Calculated properties

r2SCAN + spin-orbit coupling predicts that hole transport in Pt3In2 (P6_3/mmc, No. 194) (remark: The undoped crystal's own electrons and holes change the coefficient by 10 μV/K or more up to 10²¹ per cm³ at 300 K, up to 10²¹ at 600 K and up to 10²¹ at 900 K, and the second set's often at heavier doping and lower temperature too. Those values, of which some even have their sign reversed, hang on the overlap, and on giving electrons and holes the same relaxation time) has a Seebeck coefficient at 900 K (doping 1e+18 per cm³) of -8 μV/K, a Seebeck coefficient at 900 K (doping 1e+19 per cm³) of -8 μV/K, a Seebeck coefficient at 900 K (doping 1e+20 per cm³) of -6 μV/K and a Seebeck coefficient at 900 K (doping 1e+21 per cm³) of 9 μV/K. r2SCAN with HSE06 band edges predicts that the Nb(Zr) defect in orthorhombic Zr2WO4(PO4)2 (remark: further charges may be stable) has a unpaired electrons (charge +1) of 0.00 and a unpaired electrons (charge 0) of 1. r2SCAN predicts that monoclinic SrBiO3 (at 300 K) has a frequency below which heat is carried (50%) of 45 cm-1 and a frequency below which heat is carried (90%) of 294 cm-1. r2SCAN predicts that Nb2AlC MAX phase (P63/mmc) has a colour CIELAB (L*) of 72, a colour CIELAB (a*) of 6, a colour CIELAB (b*) of -2 and a colour CIELAB (C*) of 6. r2SCAN predicts that the (001) face of Ti3CN2 (Immm, No. 71) (top layer half a plane of TiC, then TiN) has a surface energy of 2.57 J/m2. r2SCAN gives BaCaV2O7 (Pnma, No. 62) a vibrational free energy (50 K) of 68 meV/atom, a vibrational free energy (100 K) of 66 meV/atom, a vibrational free energy (200 K) of 54 meV/atom, a vibrational free energy (298 K) of 34 meV/atom, a vibrational free energy (600 K) of -62 meV/atom and a vibrational free energy (1000 K) of -244 meV/atom. r2SCAN predicts that K3V(O2)4 (I-42m) (remark: signs depend on the cell's orientation) has a piezoelectric strain coefficient (d14) of -7.4 pC/N and a piezoelectric strain coefficient (d36) of -30.1 pC/N. r2SCAN + spin-orbit coupling predicts that n-type carriers in WMo2S6 (P3m1, No. 156) (remark: The undoped crystal's own electrons and holes change the coefficient by 10 μV/K or more up to 10¹⁸ per cm³ at 900 K, and the second set's often at heavier doping and lower temperature too. Those values hang on the gap, and on giving electrons and holes the same relaxation time. r2SCAN usually makes a gap too narrow. HSE06 gives these bands a gap of 1.45 eV) has a Seebeck coefficient at 300 K (doping 1e+18 per cm³) of -613 μV/K, a Seebeck coefficient at 300 K (doping 1e+19 per cm³) of -415 μV/K, a Seebeck coefficient at 300 K (doping 1e+20 per cm³) of -225 μV/K and a Seebeck coefficient at 300 K (doping 1e+21 per cm³) of -74 μV/K. r2SCAN+rVV10 predicts that Ba2SrSb2 (P21/c) has a hole mass (at 16° from the normal to the ab plane) of 1.1 m_e, a hole mass (along b) of 2.1 m_e and a hole mass (at 16° from a) of 5.3 m_e. r2SCAN predicts that NaInO2 (R-3m) (at 600 K) has a lattice thermal conductivity within one 100 nm grain (a) of 5.2 W/(m K), a lattice thermal conductivity within one 100 nm grain (b) of 5.2 W/(m K) and a lattice thermal conductivity within one 100 nm grain (c) of 1.9 W/(m K). r2SCAN+rVV10 with HSE06 band edges gives the F(O) defect in AuSeO3 (P-1, No. 2) (site 2i at 0.39 0.06 0.82) a unpaired electrons (charge +1) of 0.00, a unpaired electrons (charge 0) of 1 and a unpaired electrons (charge -1) of 0.00. HSE06 predicts that C2H8N4O4S2 (P-1, No. 2) has a theoretical least direct gap of 4.22 eV and a theoretical band gap with spin-orbit coupling of 4.01 eV. r2SCAN with HSE06's shift gives melt-quenched amorphous Te0.51Ge0.29As0.14Sb0.06 (remark: a learned potential made the glass; this method failed a lab check: Tauc gap, between like materials) a theoretical Tauc gap of 0.559 eV. r2SCAN+rVV10 predicts that NaSCN·2H2O (C2/c, No. 15) has a shear modulus of 7.5 GPa, a Young's modulus of 20.0 GPa, a Poisson ratio of 0.33, a density of 1.63 g/cm³, a hydrostatic bulk modulus of 18.5 GPa and a universal anisotropy index of 3.1. r2SCAN gives Mn2NiPtN (P4/mmm) a mean interband ε2 from 800 to 2500 nm of 28. Ziman's formula (on r2SCAN's electron-phonon coupling, with PBEsol's spin-orbit correction) predicts that YMg2Pt (Cmcm) has a rise of the phonon-limited resistivity with temperature at 300 K in r2SCAN, with any correction for spin-orbit coupling of 0.355 % per K. r2SCAN predicts that PdCu3Au7 (P3m1, No. 156) has a permittivity at 633 nm (ε1) of -9.0 and a permittivity at 633 nm (ε2) of 12. PET-OMat-S (machine-learned potential) gives C10H6Te2 (P-1, No. 2) (remark: doubtful: it includes the strain energy of another functional's geometry) a formation energy of 0.13 eV/atom. r2SCAN predicts that BiGeSbO6 (P312, No. 149) (remark: signs depend on the cell's orientation) has a piezoelectric stress coefficient (e14) of 0.06 C/m² and a piezoelectric stress coefficient (e22) of -0.28 C/m². r2SCAN+rVV10 predicts that Rb2AgAlAs2 (Ibam, No. 72) has a nearest neighbours (Al–As) of 2.52 Å, a nearest neighbours (Ag–As) of 2.82 Å and a nearest neighbours (Rb–As) of 3.41 Å. r2SCAN+U predicts that Al2VO4 (Cmcm) has a volume of 9.6 Å³/atom. r2SCAN+rVV10 predicts that Im-3m Li(110) on Pm-3m LaPb3(110), fit 2 has a work of separation of 1.52 J/m², a shortest distance across of 2.84 Å and a contact potential of -0.745 eV. r2SCAN+U gives WP3O9 (Cc, No. 9) (at 300 K) a median speed (heat carriers) of 2.4 km/s. Experiment gives unstrained LuVO4 (I41/amd) a band gap of 3.79 eV (normal-incidence reflectance maximum). HSE06 predicts that scheelite-type LuVO4 (+2% uniaxial strain along [110]) has a theoretical band gap of 4.04 eV.